crystal, symmetry, system, functional, result, measured
CaScMg6, P4/mmm, -, DFT (r2SCAN), "normalized volume derivative of the magnetic moment, (V/M)(dM/dV) 0.86; K 37.1 GPa", -
monoclinic Ni₃Sn₄(100) on monoclinic As₂Te₃(100), -, -, r2SCAN+rVV10, minimum atom–atom distance between film and substrate 2.27 Å; interface dipole barrier -0.18 eV, -
Ti₃Ta₃Ge₄, "Amm2, #38", -, DFT (r2SCAN), worst-axis resistivity scaling figure of merit ρ_0 × λ 29.0 ×10⁻¹⁶ Ω m², -
ThCr2Si2, I4/mmm, -, DFT (r2SCAN), V/N 18 Å³ per atom, -
tetragonal AlGaAs₂(100) [zincblende (110)]/orthorhombic LaRhO₃(001) heterostructure, -, -, r2SCAN+rVV10 with HSE06 band edges, valence band discontinuity ΔE_v (positive if higher in AlGaAs₂) 1.12 eV; conduction band discontinuity ΔE_c (positive if higher in AlGaAs₂) 0.720 eV, -
ZnPt₅P, "P4/mmm, #123", -, PET-OMat-S (machine-learned potential), lowest Γ-point phonon frequency excluding acoustic modes (imaginary reported as negative) 53.24 1/cm, -
Ca₂Pt₄ZnSn₃, "P4̄m2, #115", -, DFT (r2SCAN), N(E_F) with SOC 0.55 per eV per atom, -
UNi₄P₂, "P4₂/mnm, #136", -, DFT (r2SCAN), average U Bader charge 1.63 e; average Ni Bader charge 0.00 e; average P Bader charge -0.82 e, -
RhNb3S6, P6322, -, DFT (r2SCAN), interband imaginary permittivity ε″ at 3 eV 11; interband imaginary permittivity ε″ at 5 eV 10, -
Ni₂IrInB, "P4/mmm, #123", -, DFT (r2SCAN), single-crystal elastic constant C11 315 GPa; single-crystal elastic constant C12 130 GPa; single-crystal elastic constant C13 109 GPa; single-crystal elastic constant C33 467 GPa; single-crystal elastic constant C66 59.1 GPa, -
In₃PAs₂, "Imm2, #44", -, hybrid DFT (HSE06), calculated smallest valence-to-conduction band gap at the same k-point 0.685 eV, "In3PAs2 (alloy, F-43m): band gap 0.7 eV (0 K, transmission edge and photoluminescence)"
Tl₄Ce₃PuSe₈, "R3̄m, #166", -, r2SCAN+rVV10, modulus of the Ce atomic spin moment with SO coupling 1.00 Bohr magnetons; modulus of the Pu atomic spin moment with SO coupling 4.67 Bohr magnetons; total spin moment M_spin with spin–orbit coupling (SOC) 7.83 μB per formula unit, -
SnGeO₄, "Cmmm, #65", +1.5% biaxial strain parallel to (001), rigid-ion Morse (force field), V/N 11 Å³ per atom, -
Sc₄InSbN₂, "P6̄m2, #187", -, DFT (r2SCAN), position of the reflectivity dip 400 nm; reflectivity at the bottom of the spectral dip 37 %, -
Ge₃Si₅, "Fmm2, #42", -, DFT (r2SCAN), V/N 21 Å³ per atom, -
AgGa₃As₂Se₂, "P4̄m2, #115", -, DFT (r2SCAN), average energy of the polar longitudinal-optic modes 26 meV, -
BiCuIrO₅, "Cc, #9", -, DFT (r2SCAN), "normalized volume derivative of the magnetic moment, (V/M)(dM/dV) 1.74; K 123 GPa", -
Mg₂CdZnO₄, "P4/mmm, #123", "neutral magnesium vacancy (VMg) (site 2 of 2), 32-atom host supercell, chemical potentials taken from the elemental phases", MACE-MPA-0 (machine-learned potential), defect formation energy 5.5 eV, -
TeS₂, "Pbcn, #60", -, r2SCAN+rVV10, ∂E_g/∂p -186 meV/GPa; calculated ∂E_g/∂(ln V) 3.05 eV; calculated direct-gap volume deformation potential a_V 3.05 eV; K 16.4 GPa, -
BiNbSb₂Te₆, "P3̄m1, #164", -, r2SCAN+rVV10, crystallographic density D_x 6.96 g/cm3; energy above the convex hull of competing phases 148 meV atom⁻¹; cohesion energy 3.14 eV/atom; density of states at the Fermi level 0.52 per eV per atom, -
RhNi₃Pd₂, "P4/mmm, #123", -, MACE-MPA-0 (machine-learned potential), stiffness matrix element C44 117.5 GPa; Poisson's ratio from the Hill-averaged bulk and shear moduli 0.313; longitudinal sound velocity v_l (polycrystalline) 5.312 km/s; v_t (polycrystal) 2.773 km/s; Θ_D (elastic) 392.1 K, -
La₃Ga₃Al₂SnO₁₄, "P321, #150", conduction electrons, r2SCAN with spin–orbit coupling, Seebeck coefficient at 600 K and a carrier concentration of 1e+18 cm⁻³ -485 μV K⁻¹; Seebeck coefficient at 600 K and a carrier concentration of 1e+19 cm⁻³ -290 μV K⁻¹; Seebeck coefficient at 600 K and a carrier concentration of 1e+20 cm⁻³ -118 μV K⁻¹, -
Li8Ta2O9, P-1, self-trapped electron, DFT (r2SCAN), polaron stabilization energy 0.37 eV; trap level below the conduction band edge 1.33 eV; structural distortion energy ΔE_dist 0.96 eV, -
Zr₂CoRh, "P4/mmm, #123", -, hybrid DFT (HSE06), E_form -0.7 eV/atom, -